A15 Mo3Si (Pm-3n): calculated and measured properties

Density: calculated: LDA 9.245 g/cm³; r²SCAN 9 g/cm³; r2SCAN+rVV10 9.06 g/cm³; PBE 8.874 g/cm³; PBEsol 9.13 g/cm³ | expt.: 8.97 g/cm³ (cubic, theoretical density); 8.7 g/cm³ (A15)
Formation energy: calculated: RPBE -0.306 eV/atom; r2SCAN+D3 -0.359 eV/atom; PBE -0.319 eV/atom; BLYP -0.16 eV/atom; SCAN -0.294 eV/atom; PBEsol -0.372 eV/atom; PBE0 -0.338 eV/atom; LAK -0.295 eV/atom; vdW-DF2 -0.106 eV/atom; optB86b-vdW -0.309 eV/atom; HSE06 -0.34 eV/atom; LDA -0.372 eV/atom; vdW-DF3-opt2 -0.308 eV/atom; PET-OMat-S (machine-learned potential) -0.329 eV/atom | expt.: -125.2 kJ/mol, or -0.3244 eV/atom (formation enthalpy, single crystal, 298 K); -122 kJ/mol, or -0.3161 eV/atom (formation enthalpy, molten-electrolyte EMF)
Resistivity at 300 K: calculated: r²SCAN 13 μΩ cm; PBEsol 12.95 μΩ cm | expt.: 21.6 μΩ cm (cubic)
Entropy at 300 K: calculated: PBEsol 100.8 J/(K mol Mo3Si); PET-OMAD-S (machine-learned potential) 97.96 J/(K mol Mo3Si) | expt.: 106.5 J/(mol K) (standard entropy, 298 K)
C11: calculated: PBEsol 503.8 GPa; r2SCAN+D4 509 GPa; rev-vdW-DF2 480 GPa; SCAN 492 GPa; PBE0 534 GPa; r2SCAN0 551 GPa; r²SCAN 497.5 GPa; LAK 461 GPa; PBE+D3 509 GPa; optB86b-vdW 483 GPa; LDA 520 GPa; HSE06+D3 590 GPa; PBE 465.4 GPa; HSE06 526.1 GPa | expt.: 505 GPa (single crystal, nanoindentation)
Band gap: calculated: mBEEF 0.00 eV; SCAN 0.00 eV; optB86b-vdW 0.00 eV; r²SCAN 0.00 eV; r2SCAN-L 0.00 eV; r2SCAN+rVV10 0.00 eV; r2SCAN+D3(BJ)-ATM+SOC 0.00 eV; HSE06 0.00 eV; rMS-RPBEl 0.00 eV; LDA 0.00 eV; PBEsol 0.00 eV; WC 0.00 eV; PBE 0.00 eV; BEEF-vdW 0.00 eV | expt.: 0 eV (a metal, no gap)